Simulation summary

MgVO3 (space group Cmcm), -1% (010) biaxial strain
functional: rSCAN
maximum atom-resolved spin moment: 1.018 μ_B
median optical transition energy: 7.289 eV

SrMnWO6 (space group P312)
functional: ωB97X
maximum atom-resolved spin moment: 2.901 μ_B

K2NaCrF6 (space group Fm-3m)
functional: DFT-HSE06
maximum atom-resolved spin moment: 2.574 μ_B

UNI (space group P4/nmm)
functional: MS-B86bl
maximum atom-resolved spin moment: 1.961 μ_B

W2MoVTe8 (space group P3m1)
functional: PBEsol+SOC
maximum atom-resolved spin moment: 0.888 μ_B
largest magnitude of the atomic orbital moment μ_L: 0.008 μ_B

CuAuF4 (space group C2/m)
functional: HSE06+D3(BJ)
maximum atom-resolved spin moment: 0.797 μ_B

Ca4NiSe5 (space group R-3m)
functional: DFT-PBEsol
maximum atom-resolved spin moment: 1.182 μ_B

ZnCoAl4O8 (space group F-43m)
functional: DFT-HSE06
maximum atom-resolved spin moment: 2.689 μ_B

AgCuAsO4 (space group I-4), shear strain of +3% between the [100] and [001] directions
functional: DFT-PBEsol
maximum atom-resolved spin moment: 0.508 μ_B
strain energy: 0.839 meV atom⁻¹
shear stress: 0.680 GPa

(10-10) MnNiSe2 surface (space group P-3m1), 6.3 Å thick film
functional: DFT-HSE06
remark: doubtful
maximum atom-resolved spin moment: 4.418 μ_B

TiVI6 (space group P-31m), at the lattice parameters of ZrVI6
functional: v2-sregTM
maximum atom-resolved spin moment: 2.269 μ_B

Nb2WCo5Ni4 (space group Pmm2)
functional: v2-sregTM
remark: doubtful
maximum atom-resolved spin moment: 0.533 μ_B

KFeSe2 (space group C2/c), +0.75% (001) biaxial strain
functional: DFT-PBEsol
maximum atom-resolved spin moment: 2.699 μ_B
strain energy: 0.274 meV atom⁻¹
half-trace of the in-plane stress tensor (compression negative): 0.289 GPa
expt.: unstrained KFeSe2 (C2/c): ordered moment = 3 μB (for Fe, moment perpendicular to chain)

CoZnI3Br (space group P1)
functional: SCAN0
maximum atom-resolved spin moment: 2.676 μ_B

CuFeBr2I2 (space group P1), -2% (010) biaxial strain
functional: r²SCAN+rVV10
maximum atom-resolved spin moment: 3.706 μ_B
strain energy: 2.442 meV atom⁻¹
half-trace of the in-plane stress tensor (compression negative): -0.638 GPa

AlFeB2O6 (space group R-3)
functional: DFT-HSE06
remark: not the ground state
maximum atom-resolved spin moment: 4.254 μ_B

CuBrCl (space group P21/m), at the lattice parameters of AgBrCl
functional: HSE06+D3(BJ)
maximum atom-resolved spin moment: 0.589 μ_B

InNiO3 (space group R3c)
functional: PBEsol+U
maximum atom-resolved spin moment: 1.223 μ_B

CaPd3V4O12 (space group Im-3)
functional: DFT-HSE06
maximum atom-resolved spin moment: 1.123 μ_B

Y2MnNiO6 (space group C2/m)
functional: GAM
maximum atom-resolved spin moment: 3.151 μ_B
expt.: Y2MnNiO6 (P21/c): ordered moment = 3.12 μB (for Mn, 10 K, neutron powder diffraction)

EuOH (space group R-3m), -3% (0001) biaxial strain
functional: PBEsol+SOC
maximum atom-resolved spin moment: 6.011 μ_B
largest magnitude of the atomic orbital moment μ_L: 0.833 μ_B

H2CuSeO5 (space group P-1), neutral O vacancy (site 5 of 5), 36-atom cell
functional: DFT-PBEsol
maximum atom-resolved spin moment: 0.662 μ_B

(1 1 0) Ag2Cu3F8 surface (space group C2/m), 15.3 Å thick film
functional: DFT-r2SCAN
maximum atom-resolved spin moment: 0.773 μ_B

Cu2FeGeSe4 (space group Fmm2)
functional: DFT-HSE06
maximum atom-resolved spin moment: 3.433 μ_B

Rb2FeF5 (space group P4/mmm)
functional: DFT-PBEsol
maximum atom-resolved spin moment: 4.060 μ_B
expt.: Rb2FeF5 (Pnma): ordered moment = 3.4 μB (for Fe, extrapolated to low temperature, non-collinear, neutron diffraction)

CsMnBr3 (space group P63/mmc)
functional: DFT (LDA)
remark: not the ground state
maximum atom-resolved spin moment: 4.700 μ_B
expt.: ordered moment = 3.3 μB (for Mn, neutron diffraction)

Mn3Se4 (space group Fd-3m)
functional: DFT-r2SCAN
remark: not the ground state
maximum atom-resolved spin moment: 4.348 μ_B
Poisson's ratio (Voigt–Reuss–Hill average): 0.386
longitudinal sound speed in the polycrystalline material: 4.179 km s⁻¹
polycrystalline shear wave velocity: 1.804 km s⁻¹
Debye characteristic temperature from elastic data: 215.1 K

LuNiSb (space group F-43m), at the lattice parameters of ScNiSb
functional: DFT-r2SCAN
maximum atom-resolved spin moment: 0.000 μ_B

(0 0 1) LiPrO2 surface (space group P21/c), 5.5 Å thick film
functional: DFT-PBEsol
maximum atom-resolved spin moment: 1.768 μ_B

(0 1 0) BaVSn2F8 surface (space group P-1), 5.5 Å thick film
functional: DFT-PBEsol
maximum atom-resolved spin moment: 2.087 μ_B

AmOCl (space group P4/nmm), +2.25% strain applied along the [110] axis
functional: DFT-HSE06
maximum atom-resolved spin moment: 5.436 μ_B

PrAlSe2 (space group Pm), at the lattice parameters of PrGaSe2
functional: DFT-r2SCAN
maximum atom-resolved spin moment: 1.967 μ_B